Q: What does r2SCAN+rVV10 give for CN₂Zn (I4̄m2)?
A: The ρ is 3.42 g cm⁻³, the decomposition energy (negative if stable) is 5 meV per atom and the cohesive energy is 4.91 eV/atom.

Task: estimate the r2SCAN+U+rVV10 result for F₈MnSb (C2).
Answer: formation energy from the elements -2.52 eV/atom

Task: estimate the r2SCAN+rVV10 result for CGd₂N₂O₂ (P3̄m1).
Answer: computed energy band gap 4.11 eV

Task: estimate the DFT (PBEsol) result for CLi₂N₂ (I4/mmm) (+5.4% shear strain between [100] and [001]).
Answer: min. optical phonon freq. at Γ (imag. as negative) 284.6 cm⁻¹, lattice thermal conductivity (κxx + κyy + κzz)/3 at 300 K 15.73 W/m-K, κL perpendicular to c at 300 K 16.80 W/m-K and orientation-averaged phonon thermal conductivity at 300 K for isotopically pure material 16.00 W/m-K

Task: estimate the r2SCAN meta-GGA result for BaSrTi2O6 (P4/mmm).
Answer: a-axis lattice constant 5.590 Å, length of lattice vector c 3.947 Å, ρ 5.609 g cm⁻³, average nearest-neighbor distance 2.137 Å and avg. distance from Ti to its 6 NNs 1.976 Å

Task: estimate the r2SCAN+U ΔSCF estimate, scaled to measurement (by force constants at a structure that a learned potential relaxed and DFT didn't) result for CaI₄LiNa (P2/m).
Answer: estimated energy of the Eu(II) 5d → 4f emission transition 2.69 eV

Task: estimate the r2SCAN+rVV10 result for Bi₂Sn₅Y₃ (Cmmm).
Answer: solar absorptance of a flat surface 31 %, localized surface plasmon resonance quality factor −ε1/ε2 at 633 nm 0.38, reflectance (633 nm) 65 %, light transmittance τv of a layer of thickness 10 nm under daylight illumination 18 %, reflectance difference between polarizations at 633 nm 8 points and principal plasma energy ratio ħω_p,mid/ħω_p,max 0.82

Task: estimate the GW (G₀W₀@r2SCAN) result for Hg3HfSe2F6 (P-3m1).
Answer: computed energy band gap 4.17 eV

Experiment gives Ni3P (I-4) a volume of 10.98 Å³/atom (diffraction).
Task: estimate the DFT (PBE) result for Ni3P (P6322).
Answer: atomic volume 12.5 Å³ per atom

Task: estimate the mBJ result for Al₂BP₃ (I4̄m2).
Answer: computed energy band gap 1.62 eV

Task: estimate the HSE (33% exact exchange) with charged-cell correction result for GaP with 8% AlP, doped with 10^18.25 cm⁻³ Be, grown at 850 °C with anion share 0.5.
Answer: acceptor level above the valence band maximum 0.0440 eV

Task: estimate the optB88-vdW result for an isolated sheet of BiGeSbTe₄ (R3m) (2 layers) (remark: doubtful: it includes the strain energy of another functional's geometry).
Answer: cleavage energy 0.45 J/m2

Q: What does r2SCANh give for SSeZn₂ (P4̄m2) (-3% biaxial strain in the (001) plane, other dimensions held)?
A: The computed direct gap Eg,dir is 3.103 eV.

Q: What does r2SCAN+rVV10 give for BrCdHO (C2/m)?
A: The atomic volume is 16.9 Å³ per atom.

Q: What does DFT (PBEsol) give for AuCu3-type In₃Sc?
A: The Voigt-Reuss-Hill Poisson ratio ν_VRH is 0.322, the longitudinal sound speed in the polycrystalline material is 3.717 km s⁻¹, the shear sound speed (polycrystalline) is 1.903 km s⁻¹ and the θD from the mean sound velocity is 226.2 K.

Task: estimate the r2SCAN meta-GGA result for Al₂LiNi (Fm3̄m).
Answer: smallest principal value of ħω_p 6.93 eV, solar absorptance of a flat surface 38 %, localized surface plasmon resonance quality factor −ε1/ε2 at 633 nm 0.00, reflectance (633 nm) 20 %, light transmittance τv of a layer of thickness 10 nm under daylight illumination 41 % and reflectance difference between polarizations at 633 nm 0 points

Task: estimate the r2SCAN meta-GGA result for Cs2Pd2PtSe4 (Fmmm).
Answer: E_mix (ref. Cs₂Pd₃Se₄ and Cs₂Pt₃Se₄, both Fmmm) -3.746 meV per atom

Q: What does r2SCAN meta-GGA give for BaH₈Ru (Cmcm)?
A: The ρ is 3.78 g cm⁻³, the decomposition energy (negative if stable) is 23 meV per atom and the cohesive energy is 3.01 eV/atom.

Task: estimate the r2SCAN meta-GGA result for B₂Mo₅Si T2 phase.
Answer: formation energy from the elements -0.42 eV/atom

Task: estimate the PBE0@PBE result for GaHSiSr (P3m1).
Answer: computed direct gap Eg,dir 2.326 eV

Task: estimate the r2SCAN meta-GGA result for AlCuNa₂P₂ (Ibam).
Answer: net magnetization 0.00 μ_B/atom

Q: What does r2SCAN+D4 with independent particles and r2SCAN+D4's gap, where absorption reaches 1 per μm give for ZnAs2 (Pna21) (remark: by direct transitions alone, 0.34 eV above the indirect gap)?
A: The optical absorption edge taken at α = 1 μm⁻¹ is 1.61 eV.

Q: What does HSE06 hybrid DFT give for CsNaPtSb2 (Cmcm)?
A: The computed smallest direct gap is 1.16 eV.

Task: estimate the r2SCAN+rVV10 result for Li3RhSi (Cmcm).
Answer: net magnetization 0.00 μ_B/atom